{"formula": "rhombohedral TiBaO₃", "case": "(101̄0)-plane biaxial strain: +1.6%", "xc": "GGA-PBE", "energy relative to the unstrained cell [meV/atom]": 2.419, "mean in-plane stress, positive in tension [GPa]": 1.930}
{"formula": "B2AsSb", "sg": "R3m", "case": "+1.5% uniaxial strain along [0001]", "xc": "GGA-PBEsol", "mean electron effective mass [m_e]": 0.30}
{"formula": "ZrHfSe₂Te₂", "sg": "C2/m", "case": "freestanding sheet, 2-layer slab", "xc": "PBE+D3(BJ)", "cleavage energy [J/m2]": 0.50}
{"formula": "AuGeAs", "sg": "C2", "xc": "r²SCAN", "net magnetic moment [μB/atom]": 0.00}
{"formula": "YSnF7", "sg": "P21/m", "xc": "GGA-PBE", "volume [Å³/atom]": 15.6, "lab value": "YSnF7 (P21): volume = 14.43 Å³/atom (293 K, diffraction)"}
{"formula": "CaTbMg2", "sg": "Fm-3m", "xc": "GGA-PBE", "shear modulus [GPa]": 17, "Young's modulus [GPa]": 43}
{"formula": "AlTlK₂S₄", "sg": "I4̄", "xc": "r²SCAN", "electron mass in the lightest direction [mₑ]": 0.67, "electron mass in the heaviest direction [mₑ]": 0.75, "density-of-states mass of the electrons [mₑ]": 0.63, "electrons' distance to the next band at their edge [eV]": 2.48, "electrons' least distance to the next band, among the states near their edge [eV]": 2.37, "distance from the electrons' edge to the other spin's [eV]": 0.00}
{"formula": "Sb₂SeS₂", "sg": "P3m1", "xc": "r²SCAN", "volume [Å³/atom]": 26.6}
{"formula": "Ba2Mn3FeAs4", "sg": "P42/mcm", "xc": "r²SCAN", "volume [Å³/atom]": 22.9}
{"formula": "Er₄Ba₃O₉", "sg": "R3", "xc": "GGA-PBE", "density [g/cm³]": 7.53, "energy above competing phases [meV/atom]": -4}
{"formula": "Be2P2Se6", "sg": "R-3", "xc": "r²SCAN+rVV10", "density-of-states mass of the electrons [mₑ]": 2.47, "electron mass in the lightest direction [mₑ]": 0.32, "electrons' distance to the next band at their edge [eV]": 0.34, "density-of-states mass of the holes [mₑ]": 2.85, "hole mass in the lightest direction [mₑ]": 0.38, "holes' distance to the next band at their edge [eV]": 0.69}
{"formula": "SnGeOF₂", "sg": "C2/m", "xc": "HSE", "computed band gap [eV]": 3.87}